Computed values

At the EAM (force field) level, MoNi3 [Pm-3m] shows an average volume per atom of 11.8 Å³ per atom. Experimentally, MoNi3 (Pmmn) has a volume of 11.90 Å³/atom (diffraction).
According to r2SCAN, B<sub>3</sub>GaP<sub>4</sub> [P3m1, No. 156] has an average volume per atom of 13.6 Å³ per atom.
At the r2SCAN level, MgTiN2 [Fd-3m] shows an average volume per atom of 9.7 Å³ per atom.
At the r2SCAN level, RhIr<sub>7</sub> [Fm-3m, No. 225] shows an average volume per atom of 14.1 Å³ per atom.
At the r2SCAN+rVV10 level, LuTeCl [Pmmn] shows an average volume per atom of 31.2 Å³ per atom.
At the SevenNet-l3i5 (machine-learned potential) level, ScFeSiSe [C2/m, No. 12] ((2,2) superlattice) shows an average volume per atom of 16.5 Å³ per atom.
According to PBEsol, Cu<sub>2</sub>ZnSnS<sub>2</sub>Te<sub>2</sub> [Fmm2, No. 42] has an average volume per atom of 23.4 Å³ per atom.
At the PBEsol level, Au<sub>2</sub>Ag<sub>7</sub> [P-62m, No. 189] shows an average volume per atom of 16.9 Å³ per atom.
At the r2SCAN level, Pd<sub>5</sub>Pt<sub>4</sub>Al<sub>4</sub> [I4/m, No. 87] shows an average volume per atom of 14.5 Å³ per atom.
According to HSE06+D3(BJ), C4N5Te3 [P-1] (at 4.5 GPa) has an average volume per atom of 13.5 Å³ per atom.
At the r2SCAN level, ZrAgCu<sub>4</sub> [F-43m, No. 216] shows an average volume per atom of 13.9 Å³ per atom.
At the r2SCAN level, Cs2K3NaH4F2 [C2] (+1.5% biaxial strain in the (001) plane) shows an average volume per atom of 23.7 Å³ per atom.